DFT results

[r2SCAN] Hf3WN6 [R3]: volume per atom = 12.3 Å3/atom
[r2SCAN] MoRh2Cu [I4/mmm]: volume per atom = 13.6 Å3/atom
[bond-order (force field)] ZnTe [P6422], (10-10)-plane biaxial strain: -2%: volume per atom = 24.2 Å3/atom; vs expt.: unstrained ZnTe (F-43m): volume 28.22 Å³/atom (diffraction)
[PBEsol] TaNbPd2 [Pccm], 2/2 SL: volume per atom = 16.1 Å3/atom
[HSE06] MgGeSb2 [I-42d]: volume per atom = 31.3 Å3/atom
[r2SCAN] Hf4NiCu [P4/mmm]: volume per atom = 18.1 Å3/atom
[r2SCAN-L] LaLuO3 [Imma]: volume per atom = 14.8 Å3/atom
[r2SCAN] BaAgSn [P63/mmc]: volume per atom = 32.9 Å3/atom
[PBEsol] Al2B6N5P3 [P3m1], (0001)-plane biaxial strain: -1.5%: volume per atom = 9.0 Å3/atom
[r2SCAN+D4] Cd3(TeO3)2Cl2 [C2/m]: volume per atom = 18.6 Å3/atom
[r2SCAN] Mg4Se3S [Pm-3m]: volume per atom = 19.8 Å3/atom
[r2SCAN+D3(BJ)] C4H6N2Te2Si [Pmmn], at p = 1 GPa: volume per atom = 14.7 Å3/atom